bilayer ruthenate Ca₃Ru₂O₇; r2SCAN+DMFT at 600 K; spectral weight on magnetic ions normalised to the total at the poorer edge of the DMFT energy gap, assigned 0 if there is no gap or a broad band sets it 0.00 %
Er3Pd20P6 [Fm-3m]; DFT (r2SCAN); N(EF) 0.42 per eV per atom
tetragonal BiOF (001) covered by β-W (100); r2SCAN+rVV10 (remark: this method failed a lab check: work of separation); ideal work of separation (W_sep) 1.49 J m⁻²
Ra₃CeSe₇ [Imm2]; r2SCAN+rVV10; average QTAIM atomic volume of Ra 31.2 Å3; average QTAIM atomic volume of Ce 19.3 Å3; average QTAIM atomic volume of Se 34.9 Å3
HfNbZnC [P3̄m1]; DFT (PBEsol); min. optical phonon freq. at Γ (imag. as negative) 52.08 1/cm; phonon-limited in-plane resistivity ρab at room temperature 61.71 μΩ cm; ρc (phonon-limited, 300 K) 140.4 μΩ cm; electron-phonon coupling parameter 0.925; conduction-electron mean free path at room temperature 2.370 nm
(100)-oriented SrTi₂O₅ surface [C2], O-terminated, with TiO beneath, from the bulk band edges; DFT (r2SCAN); surface IP 6.33 eV
SrPd [Pm3̄m], spin-orbit: if heavy; linear response in r2SCAN; EPC constant λ (r2SCAN, SOC-corrected where applicable) 0.13
Ni₂O(SO₄) [C2/m]; r2SCAN+U; 46 component of the elastic stiffness tensor in Voigt notation 16.4 GPa
ZrTi2InB [P2/m], Nb substituting for Zr, 1 in 6; DFT (PBEsol); substitution energy 0.50 eV
Ca₂CN₂H₂ [P3̄m1]; DFT (r2SCAN); bulk modulus K 59 GPa
BiNbO₄ [Pnna]; G0W0@r2SCAN; fast impact-ionisation onset E_onset (electrons, G0W0) 7.16 eV; calculated G0W0 band gap used for the impact ionization rates 4.65 eV; onset of fast hole impact ionization (II) in one-shot GW 8.3 eV; hot-electron lifetime 15 eV above the conduction band edge (G0W0) 1.05 fs; vs experimental value: band gap 3.08 eV (powder, diffuse reflectance)
C₂F₆Te [P2₁/m]; rev-vdW-DF2; formation energy -1.28 eV per atom
Sr2Rh4AgSb3 [P-4m2], Au substituting for Rh (site 1 of 3), 1 in 16; BEEF-vdW; DOS within ~0.4 eV of EF 0.666 states/eV per atom
Sc₆TeO₁₂ [R3̄], N(O), site 18f at 0.03 0.19 0.88; r2SCAN with HSE06 band edges (remark: further charges may be stable); ZPL (e⁻ capture at q = 0) 3.30 eV; mean energy of the phonons coupled to electron capture by a center of charge 0 57 meV
Gd(SO4)Cl [P21/c]; DFT (r2SCAN); averaged Gd self-IFC 173 N/m; averaged S self-IFC 1251 N/m; averaged Cl self-IFC 66 N/m; averaged O self-IFC 372 N/m
cubic ZnTe, (Cl(Te)–P(Te)) defect complex; hybrid DFT (HSE06) (remark: shallow levels aren't counted); q_max (most positive stable charge) 0 e